First-principles data

r²SCAN+U shifted to the HSE06 gap run on RbLuCoO3 (space group No. 63) finished: onset of direct absorption at 1 per μm = 3.61 eV, calculated onset above band gap = 0.03 eV, onset of direct absorption at 10 per μm = 5.10 eV, direct absorption at 589 nm = 0.00 per μm, efficiency of an ideal solar cell 0.5 μm thick by direct absorption = 0.7 %
r²SCAN+rVV10 run on Ba2ZnSnS5 (space group Cmc21) finished: energy above hull = 49 meV/atom, cohesive energy = 4.27 eV/atom, density = 4.53 g/cm³, formation energy with spin-orbit coupling = -1.493 eV/atom
r²SCAN+SOC run on Lu5As2O10Cl (space group No. 12) finished: valence spin splitting = 0.00 meV, valence spin splitting coefficient α = 0.00 eV Å, conduction spin splitting = 0.00 meV, conduction spin splitting coefficient α = 0.00 eV Å
r²SCAN run on La2Sc2Pt2O (space group I4/mmm) finished: calculated band gap with spin-orbit coupling = 0.00 eV
HSE run on Pb4Sn4Se2TeS5 (space group Immm) (remark: doubtful: the cell and its end members may not have kept one structure) finished: energy of mixing from Pb2Sn2SeTe3 and Pb2Sn2SeS3 in the Cmmm structure = 22.11 meV/atom
r²SCAN run on SrLa2Sn2 (space group No. 127) finished: states at Fermi level with spin-orbit coupling = 0.40 per eV per atom
r²SCAN run on GdAgO2 (space group No. 194) finished: energy above hull = 4 meV/atom, cohesive energy = 5.52 eV/atom, density = 7.16 g/cm³
GGA-PBE run on Hf2Au (space group No. 139) finished: lattice constant a = 3.249 Å, lattice constant c = 11.736 Å; vs experimental value: a = 3.231, c = 11.606 Å (X-ray powder diffraction)
r²SCAN run on ordered Ga0.625Al0.375 (space group No. 12) finished: resistivity times mean free path along worst axis = 6.61 ×10⁻¹⁶ Ω m²
r²SCAN run on Bi3ScO6 (space group R-3) finished: highest phonon frequency = 656 cm-1, mean phonon frequency = 261 cm-1, Debye temperature of the mean phonon frequency = 500 K, widest phonon gap = 0 cm-1, zero point energy = 48.5 meV/atom, isochoric specific heat at 298 K = 0.276 J/(g K)
MACE-MPA-0 (machine-learned potential) run on BaSrFe2Co2P4 (space group C222), 2 + 2 superlattice finished: volume = 17.3 Å³ per atom
HSE12 run on SrPt2O6 (space group No. 162) finished: calculated band gap = 0.00 eV
GGA-PBEsol run on Sc5GaN6 (space group No. 12) finished: volume = 10.9 Å³ per atom
r²SCAN run on ZrNb2C2(001) slab (space group No. 71), C termination above Nb finished: work function = 3.75 eV
GGA-PBEsol run on PdHgAs (space group I4/mmm), (001) surface finished: surface energy = 0.63 J/m²
r²SCAN run on Tb3Co2Ge7 (space group No. 65) (remark: 4f levels left out) finished: calculated band gap = 0.00 eV
r²SCAN+U+rVV10 run on MoO2 (molybdenum dioxide) (space group No. 160) finished: mean Bader charge (Mo) = 1.99 e, mean Bader charge (O) = -1.00 e
r²SCAN run on Hf2Zr2Ta2O13 (space group No. 12) finished: density = 6.88 g/cm³, energy above competing phases = 33 meV/atom, cohesive energy = 7.54 eV/atom
r²SCAN run on Zr4SiSb7 (space group No. 6) finished: field gradient Vzz (Si) = -6.48 ×10²¹ V/m², field gradient's asymmetry (Si) = 0.03
r²SCAN+rVV10 run on trigonal SrZn2P2(0001) on top of emplectite BiCuS2(100) finished: work of separation = 0.828 J/m², shortest distance across = 2.31 Å, interface dipole = 0.177 eV
r²SCAN+rVV10 run on CsYTe2(10-14) slab (space group No. 166) finished: surface semilocal ionisation energy = 4.42 eV, surface semilocal electron affinity = 2.86 eV
HSE12 run on V4GaGeC2(11-20) slab (space group No. 187), 7.3 Å thick film (remark: doubtful: it includes the strain energy of another functional's geometry) finished: surface energy = 2.75 J/m²
r²SCAN with HSE06 band edges run on Sr3ZnPdO6 (space group No. 167), point defect O_i, at the allowed chemical potentials that minimize its formation energy finished: formation energy with Fermi level in mid gap = 2.16 eV
r²SCAN run on MgSO4 (space group Pnma) finished: mean on site force constant (Mg) = 150 N/m, mean on site force constant (S) = 1294 N/m, mean on site force constant (O) = 390 N/m
r²SCAN run on ZnAlPS (space group No. 160) finished: largest longitudinal e = 0.22 C/m², largest longitudinal d = 1.3 pC/N, largest shear d = 1.0 pC/N, size of hydrostatic d = 1.4 pC/N, largest longitudinal g = 16.4 mV m/N, largest thickness coupling k2 = 0.4 %
r²SCAN run on LaMn2As2 (space group No. 139) finished: volume = 20.5 Å³ per atom
HSE06+SOC run on Ca5As4 (space group No. 64), negative charge carriers (e⁻) finished: highest power factor over relaxation time (300 K) = 54 ×10¹⁰ W/(m K² s), highest power factor over relaxation time (600 K) = 81 ×10¹⁰ W/(m K² s), highest power factor over relaxation time (900 K) = 94 ×10¹⁰ W/(m K² s)
SOGGA run on ordered Sn0.5Si0.125Ge0.375 (space group No. 25) finished: volume = 27.7 Å³ per atom
PBE0 run on β-cadmium tellurite (space group No. 62) finished: formation energy = -1.10 eV per atom; vs experimental value: CdTeO3 (amorphous): formation enthalpy = -618 kJ/mol
r²SCAN+rVV10 run on GeO (germanium(II) oxide) (space group No. 31) finished: mean on site force constant (Ge) = 202 N/m, mean on site force constant (O) = 175 N/m
r²SCAN run on Ba2Ca6Pt (space group Fm-3m) finished: calculated band gap with spin-orbit coupling = 0.00 eV
HSEsol run on ordered Ag2In0.5Ga0.5 (space group No. 12), periodic 2/2 multilayer finished: volume = 17.4 Å³ per atom